formula	space group	system	method	result	experiment
CuYOS	R3m	(11-20) surface, 9.5 Å film	WC	calculated direct band gap 1.643 eV	-
hexagonal NiSe	P6$_{3}$/mmc, No. 194	-	MACE-MPA-0 (machine-learned potential)	bulk modulus B$_{0}$ 113 GPa	-
Hf$_{2}$Nb$_{5}$Ag	P4/mmm, No. 123	-	r2SCAN	average volume per atom 18.9 Å3/atom	-
InN	-	-	PBE	average volume per atom 16.1 Å3/atom	volume 15.39 Å³/atom (diffraction)